DFT results

At the r2SCAN+rVV10 level, monoclinic Na3Tl3AgCl8 (space group No. 12) shows a principal EFG component V_zz at the Ag site of 14.3 ×10²¹ V/m² and an EFG asymmetry (Ag) of 0.06.
According to r2SCAN+rVV10 with HSE06 band edges, CuI(100) (F-43m)/CdSnP2(100) (I-42d), coincidence cell 3 (remark: not checked against measurements) has a VBM of CuI relative to CdSnP2 of -0.39 eV and a CBM of CuI relative to CdSnP2 of 0.97 eV.
According to DFT-r2SCAN, double perovskite Ba2ScTaO6 has a unit-cell parameter a of 8.237 Å, a density ρ of 7.091 g cm⁻³, an avg. NN distance r_NN of 2.193 Å and an avg. distance from Ba to its 12 NNs of 2.913 Å. When it is measured, a = 8.226 Å (powder, synchrotron X-ray diffraction).
At the evGW0@r2SCAN level, half-Heusler HfCoBi (space group No. 216) shows a computed lowest direct bandgap of 1.688 eV.